Cd1 La2 O2 (#69) by r2SCAN+rVV10 -> volume 22.5 Å^3/atom
Co1 Ni1 Rh14 (#38) by DFT (r2SCAN) -> volume 13.5 Å^3/atom
As1 S1 U1 (#139) by MACE-MPA-0 (machine-learned potential) -> volume 20.2 Å^3/atom [lab value: As1 S1 U1 (P4/nmm): volume 20.18 Å³/atom (diffraction)]
Al1 Au5 Mg1 (#123) by DFT (r2SCAN) -> volume 17.8 Å^3/atom
C2 Ge3 Pb1 Si14 (#6), +1% biaxial strain in the (100) plane by DFT (PBEsol) -> volume 19.6 Å^3/atom
Cd1 Cu2 Ge1 S3 Se1 (#8) by DFT (LDA) -> volume 19.7 Å^3/atom
ZrCoSi (Pnma) by DFT (r2SCAN) -> volume 14.6 Å^3/atom
Co2 Ga1 La1 (#51) by DFT (r2SCAN) -> volume 18.3 Å^3/atom
spinel Ni2CoO4 (#227) by DFT (r2SCAN) -> volume 9.6 Å^3/atom
LiCuO (I4/mmm) by DFT (r2SCAN) -> volume 11.2 Å^3/atom [lab value: volume 11.50 Å³/atom (diffraction)]
SnSTe (F-43m) by hybrid DFT (HSE06) -> volume 29.1 Å^3/atom
LiSi2O2(AsO4) (C2/c) by DFT (r2SCAN) -> volume 10.9 Å^3/atom
Ca2 Ga1 Pd2 Zn1 (#72) by DFT (r2SCAN) -> volume 21.1 Å^3/atom
La3 Sn1 Te2 (#71) by r2SCAN+rVV10 -> volume 34.5 Å^3/atom
S5 Sc1 Y4 (#139) by DFT (r2SCAN) -> volume 20.5 Å^3/atom
La2ScIn2 (C2/m) by DFT (r2SCAN) -> volume 31.3 Å^3/atom
Cu1 Pb1 S7 Y3 (#173) by DFT (r2SCAN) -> volume 21.8 Å^3/atom
Hf2 N1 Zr1 (#71) by DFT (PBEsol) -> volume 17.2 Å^3/atom
Bi4 Mo1 O12 Te1 (#4) by DFT (r2SCAN) -> volume 13.4 Å^3/atom
Cl7 Cs4 Pu1 (#12) by r2SCAN+rVV10 -> volume 39.3 Å^3/atom
Br1 Cs5 H4 (#12) by r2SCAN+rVV10 -> volume 34.5 Å^3/atom
Cl1 I1 Mn1 (#11) by r2SCAN+U+rVV10 -> volume 29.6 Å^3/atom
Co1 Cr3 Na3 S8 (#166) by DFT (r2SCAN) -> volume 18.4 Å^3/atom
Hf4VBi2 (I4/mcm) by DFT (r2SCAN) -> volume 23.8 Å^3/atom